## silica (P6322), under uniaxial strain of +2.4% in the [0001] direction
AM05 results
remark: without LO-TO splitting
highest optical phonon frequency at Γ: 1189 1/cm
measured: unstrained SiO2 (P42/mnm): highest zone-centre phonon = 966.2 cm⁻¹ (Raman)

## sodium uranium oxide (NaUO4) (R-3m), (0001) in-plane biaxial strain of +2.4%
PBEsol results
remark: without LO-TO splitting
highest optical phonon frequency at Γ: 752 1/cm

## zirconium cobalt boride (ZrCo3B2) (P6/mmm)
r2SCAN results
remark: has imaginary modes; without LO-TO splitting
highest optical phonon frequency at Γ: 660 1/cm

## rubidium calcium cadmium arsenide (Rb2CaCdAs2) (P-4m2)
PET-MAD-S 1.6 (machine-learned potential) results
remark: without LO-TO splitting
highest optical phonon frequency at Γ: 229 1/cm

## calcium indium copper phosphide (Ca2InCuP2) (P-6m2)
HSE06 results
remark: without LO-TO splitting
highest optical phonon frequency at Γ: 341 1/cm

## ordered AgFeSe0.5Te1.5 (C2)
PBEsol results
remark: not the ground state; without LO-TO splitting
highest optical phonon frequency at Γ: 281 1/cm

## Al6N2P3As (P3m1)
PET-MAD-S 1.6 (machine-learned potential) results
remark: without LO-TO splitting
highest optical phonon frequency at Γ: 746 1/cm

## bismuth indium oxide (Bi3InO6) (R-3)
r2SCAN results
remark: without LO-TO splitting
highest optical phonon frequency at Γ: 612 1/cm